Calculated properties

La7OsBr12 (No. 148) / r2SCAN+rVV10 / energy above the convex hull: 25 meV atom⁻¹ / cohesive energy per atom: 4.70 eV atom⁻¹ / density: 4.99 g/cm3 / formation energy with SOC: -1.898 eV atom⁻¹
ScHfFeCo (No. 216) / DFT-r2SCAN / Sc 3d partial density of states at the Fermi level per eV per Sc atom: 0.16 / Hf 5d partial density of states at the Fermi level per eV per Hf atom: 0.22 / Fe 3d partial density of states at the Fermi level per eV per Fe atom: 0.34 / Co 3d partial density of states at the Fermi level per eV per Co atom: 0.11
AgCrSe2 (silver chromium diselenide) (No. 166) / DFT-r2SCAN / energy above the convex hull: 11 meV atom⁻¹ / cohesive energy per atom: 3.42 eV atom⁻¹ / density: 5.78 g/cm3
La4MnSe7 (No. 8) / r2SCAN+rVV10 / effective mass of holes in a direction inclined at 16° to [101]: 2.1 mₑ / effective hole mass parallel to b: 3.9 mₑ / effective mass of holes in a direction inclined at 10° to [10−1]: 6.0 mₑ
NiPt2Cu4 (P1) / DFT-r2SCAN / Ni 3d partial density of states at the Fermi level per eV per Ni atom: 1.44 / Pt 5d partial density of states at the Fermi level per eV per Pt atom: 0.64 / Cu 3d partial density of states at the Fermi level per eV per Cu atom: 0.17
La2SnO2 (No. 139) / DFT-r2SCAN / percentage change in lattice constant a for a volume change of 1%: 0.29 / percentage lattice strain Δc/c at 1% volume dilatation: 0.43
TiCu4Al3 (No. 139) / DFT-r2SCAN / lowest ω_opt(Γ) (< 0 if imaginary): 118.1 cm-1
La3UO6Cl3 (P63/m), at 600 K / DFT-r2SCAN / κ_L: 1.1 W/m·K / monoisotopic lattice thermal conductivity: 1.1 W/m·K / κ_L at 100 nm grain size: 1.0 W/m·K / lattice thermal diffusivity (D_lat): 0.46 mm²/s / C_V/V: 2.32 MJ/(m³ K) / heat-capacity-weighted anharmonic phonon linewidth as a percentage of frequency: 6.5
CaLaMgAg (No. 99) / DFT-r2SCAN / unscreened free-carrier plasma energy ħω_p: 3.45 eV / minimum Drude plasma frequency over polarization directions: 2.53 eV / lowest bulk plasmon energy: 10.25 eV / −Re(ε)/Im(ε) at a wavelength of 633 nm: 0.56 / absorptance averaged over the solar spectrum in the opaque limit: 37 % / fraction of daylight transmitted by a 10-nm-thick film: 37 %
Na3Ba3AsSb2 (No. 189), (10-10) face, 14.4-Å-thick slab / DFT-HSE06 / E_vac − E_CBM: 2.07 eV
Li4P2S6 (P-3m1) / DFT-r2SCAN / energy above the convex hull: 0.0 meV atom⁻¹ / cohesive energy per atom: 3.59 eV atom⁻¹ / density: 2.21 g/cm3
Cu2GaPSe4 (No. 121) / DFT-PBEsol / lowest ω_opt(Γ) (< 0 if imaginary): 50.92 cm-1
infinite-layer SrCuO2 / DFT-r2SCAN / bulk modulus: 124 GPa
RbTlZrS3 (No. 11) / r2SCAN+rVV10 / shortest Zr–S distance: 2.43 angstrom / shortest Tl–S distance: 2.90 angstrom / shortest Rb–S distance: 3.18 angstrom
Cs3Bi2P3S12 (No. 14) / r2SCAN+rVV10 / energy above the convex hull: 0.0 meV atom⁻¹ / cohesive energy per atom: 3.53 eV atom⁻¹ / density: 3.81 g/cm3 / formation energy with SOC: -0.749 eV atom⁻¹
wurtzite manganese(II) oxide / HISS (remark: not the ground state) / largest local magnetic moment (spin contribution): 4.340 μ_B [expt.: MnO (Fm-3m): ordered moment 4.58 μB (for Mn)]
U2O2Te (No. 139) / DFT-r2SCAN / number of electrons in occupied 5s states per Te atom: 1.6 / E_F-referenced center of mass of the occupied Te 5s partial DOS: -12.15 eV / number of electrons in occupied 5p states per Te atom: 4.4 / E_F-referenced center of mass of the occupied Te 5p partial DOS: -3.71 eV
Cs2Al2As2O7 (No. 44) / BSE on r2SCAN / O K-edge XLD: 1.36 Mb / E_CBM − E_peak for the first O K-edge XANES peak (BSE): 2.1 eV
Na5NbS4Cl2 (Amm2) / r2SCAN+rVV10 shifted to the HSE06 gap / n(0): 1.95 / high-frequency dielectric constant ε_∞: 3.81 / refractive index at a wavelength of 589 nm: 2.06 / birefringence in the long-wavelength limit: 0.052 / double refraction for 589 nm light: 0.068 / Abbe's number: 11
BaMg2Cu2 (No. 139), -1.5% uniaxial strain parallel to [001] / DFT-PBEsol / lowest ω_opt(Γ) (< 0 if imaginary): 94.76 cm-1
La5Ni2Al3 (Cmcm), (100) surface, ending in La over Al / DFT-r2SCAN / La surface-atom displacement along the outward normal, referenced to the slab center: -0.10 angstrom
Y2InAs (No. 166) / r2SCAN+rVV10 / ρλ along the worst axis: 31.0 ×10⁻¹⁶ Ω m²
La6MoO12 (No. 148) / DFT-HSE06 / ΔE_f: -3.26 eV atom⁻¹
LiTlZrSe3 (No. 11) / r2SCAN+rVV10 / m_h* normal to the bc plane: 0.52 mₑ / effective hole mass parallel to b: 0.65 mₑ / c-axis hole effective mass: 1.2 mₑ
Sr2CrN3 (No. 2), oxygen on the nitrogen site (O_N), Wyckoff site 2i, x = 0.4, y = 0.84, z = 0.91 / r2SCAN with HSE06 band edges (remark: further charges may be stable) / number of unpaired electrons per defect of charge +1: 0.00 / number of unpaired electrons per defect of charge 0: 1
ZrGeO4 (zirconium germanate) (No. 88), hydrogen interstitial defect (H_i) / DD-RSH-CAM / transition level ε(-1/+1) measured from the VBM: 5.29 eV / transition level ε(-1/+1) measured down from the CBM: 1.68 eV
Cs2WSCl5 (No. 107) / r2SCAN+U+rVV10 / energy offset ΔE to the next same-spin valence band: 0.41 eV
BaMg2GaGe (No. 107) / DFT-r2SCAN / ε_1 at 633 nm: -0.42 / imaginary part of the dielectric function at 633 nm: 17
Nb2Ti2CN (No. 6) / DFT-r2SCAN / density: 6.431 g/cm3 / average nearest-neighbor distance ⟨d_NN⟩: 2.116 angstrom / unit-cell parameter a: 4.940 angstrom / lattice parameter b: 3.085 angstrom / lattice parameter c: 5.210 angstrom / angle β between the conventional lattice vectors a and c: 90.24 degrees
cubic aluminum arsenide / BLYP (remark: without LO-TO splitting) / ω_max(Γ): 333 cm-1 [expt.: highest zone-centre phonon 363 cm⁻¹ (zinc blende, Raman)]
HfNiPdPt (No. 47) / DFT-r2SCAN / interband contribution to ε_2 at 0.5 eV: 0.03 / interband contribution to ε_2 at 0.75 eV: 1.1 / interband contribution to ε_2 at 1 eV: 7.2 / interband contribution to ε_2 at 1.25 eV: 16 / interband contribution to ε_2 at 1.5 eV: 25 / interband contribution to ε_2 at 2 eV: 41
Mg2CuN2 (No. 12) / DFT-PBEsol / lowest ω_opt(Γ) (< 0 if imaginary): 117.5 cm-1